DFT results

crystal  symmetry  case  method  remark  result  lab value
Sr2PtN2  #139  at T = 300 K  DFT (r2SCAN)  -  median mean free path Λ of thermal energy carriers 31 nm; median phonon group velocity (heat-carrying modes) 2.0 km s⁻¹; median phonon lifetime (heat-carrying modes) 15 ps  -
Er6Cu16Al7  #225  -  DFT (r2SCAN)  -  highest phonon energy ħω_max 42 meV  -
WAl6  Cmcm  -  DFT (r2SCAN)  -  (ρλ)_max (worst transport axis) 27.2 ×10⁻¹⁶ Ω m²  -
Cu2InGaSe4  I-4  -  DFT (r2SCAN)  -  one-dimensional rms displacement of Cu atoms at 0 K 0.054 angstrom; one-dimensional rms displacement of In atoms at 0 K 0.041 angstrom; one-dimensional rms displacement of Ga atoms at 0 K 0.044 angstrom; one-dimensional rms displacement of Se atoms at 0 K 0.042 angstrom  -
ScNbO4  #15  -  DFT-PBEsol  -  heat of formation -3.15 eV/atom  -
BaBiAlO4  #11  -  DFT (r2SCAN)  -  average self-force constant of Ba 93 N/m; average self-force constant of Bi 279 N/m; average self-force constant of Al 447 N/m; average self-force constant of O 196 N/m  -
Pd4AgTe  #11  -  hybrid DFT (HSE06)  -  calculated E_gap 0.00 eV  -
LiAgCuBr4  #74  -  hybrid DFT (HSE06)  -  calculated direct band gap 1.43 eV  -
Ni3Ga  #221  -  DFT (r2SCAN)  -  bulk modulus B 203 GPa  -
ordered Mg0.25Zn0.75Se  #121  holes  r2SCAN + SOC  -  highest power factor normalised by the relaxation time at 300 K 7.6 ×10¹⁰ W/(m K² s); highest power factor normalised by the relaxation time at 600 K 27 ×10¹⁰ W/(m K² s); highest power factor normalised by the relaxation time at 900 K 53 ×10¹⁰ W/(m K² s)  -
Pb3Hg5Se8  #156  -  PET-OMAD-S (machine-learned potential)  -  cell volume per atom 32.0 Å^3/atom  -
Cu4Au3Al  #71  -  DFT (r2SCAN)  -  Al-site Vzz 0.60 ×10²¹ V/m²; EFG asymmetry (Al) 0.49; abs(CQ) for Al 2.13 MHz; highest nuclear quadrupole resonance frequency of aluminum 0.612 MHz  -
Pt3Pb2Te2  #166  -  DFT (r2SCAN)  -  bulk modulus B 58 GPa  -
Rh2(SeO3)3  P63/m  -  hybrid DFT (HSE06)  -  clamped-ion dielectric permittivity ε(∞) 4.51; refractive index (RI) 2.12; n_max − n_min 0.288; reflectivity below the band gap 0.130; αe 25.7 Å³ per formula unit  -
C20H32O2Si4  #2  -  r2SCAN+rVV10  -  energy separation between the two highest valence bands 0.01 eV  -
LaNi2GeP  #129  -  DFT (r2SCAN)  -  interband part of Im ε(ω) at a photon energy of 0.5 eV 45; interband part of Im ε(ω) at a photon energy of 0.75 eV 31; interband part of Im ε(ω) at a photon energy of 1 eV 21; interband part of Im ε(ω) at a photon energy of 1.25 eV 17; interband part of Im ε(ω) at a photon energy of 1.5 eV 14; interband part of Im ε(ω) at a photon energy of 2 eV 13  -
wurtzite BP  -  -  AFQMC  -  cohesive energy per atom 5.254 eV/atom  BP (F-43m): cohesive energy = 229 kcal/mol (four-coordinate structure)
MgIr2Ga  #123  biaxially strained by +1.5% in the (100) plane  DFT (r2SCAN)  without LO-TO splitting  ω_max(Γ) 357 cm^-1  -
TaNbWRu3  #6  -  PET-OMat-S (machine-learned potential)  -  lowest optical phonon frequency at Γ (imaginary shown as negative) 67.28 cm^-1  -
TaVCu6Zn4  #139  -  DFT-PBEsol  without LO-TO splitting  ω_max(Γ) 283 cm^-1  -
SnSbP  Pbam  -  hybrid DFT (HSE06)  -  calculated direct band gap 0.94 eV  -
Ag2MnSnCl6  #148  tin-119 Mössbauer spectra  r2SCAN+rVV10  -  isomer shift at Sn nuclei (CaSnO3 or SnO2 standard) 4.35 mm/s; Sn quadrupole splitting 0.13 mm/s; Sn-site Vzz -1.54 ×10²¹ V/m²; EFG asymmetry (Sn) 0.07  -
Y7Ni5In6Ge3  P-6  -  DFT (r2SCAN)  -  density of electronic states at εF 0.36 per eV per atom  -
tetragonal Pr2NiO4  #139  -  DFT (r2SCAN)  -  Néel temperature TN with the 4f magnetic moments neglected 270 K; MFA critical temperature neglecting the 4f magnetic moments 607 K; Curie–Weiss temperature excluding 4f moments -547 K; bandwidth of the spin-wave dispersion 181 meV; maximum magnon velocity v_max 75 km s⁻¹; min. magnon speed 1.5 km s⁻¹  -
In11Sb3O24  #1  -  DFT (r2SCAN)  -  elastic tensor component C24 -4.0 GPa; elastic tensor component C25 -4.3 GPa; elastic tensor component C26 10.1 GPa; elastic tensor component C34 -7.4 GPa; elastic tensor component C35 16.5 GPa; elastic tensor component C36 -7.3 GPa  -
Mg2VO3  #12  -  r2SCAN+U  -  shear modulus 124 GPa; elastic modulus 300 GPa  -
Y6Zn23P  #225  -  DFT (r2SCAN)  -  cell volume per atom 16.9 Å^3/atom  -
Be on AlSb(110)  -  -  r2SCAN with HSE06 band edges  this method failed a lab check: a barrier's change between two contacts on one III–V crystal; this method failed a lab check: a barrier's change between two nitrides or other such compounds on Si or Ge  n-type SBH 0.75 eV; p-type SBH 0.82 eV  -
Sc5In2Te2  #64  -  DFT (r2SCAN)  -  Bader partial charge averaged over Sc sites 1.41 e; Bader partial charge averaged over In sites -1.91 e; Bader partial charge averaged over Te sites -1.61 e  -
CClN  #59  at 3 GPa  HSE06+D3  without LO-TO splitting  ω_max(Γ) 2364 cm^-1  CClN (Pmmn) at ambient pressure: highest zone-centre phonon = 2210 cm⁻¹ (polycrystal, 78 K, Raman)
Hf2GaSb3  #115  at 6 GPa  hybrid DFT (HSE06)  -  calculated E_gap 0.00 eV  -
hexagonal antiperovskite Ba3SbN  -  point defect H_i, defect formation energy minimized over growth conditions  r2SCAN+rVV10 with HSE06 band edges  -  defect formation energy at mid-gap 0.24 eV  -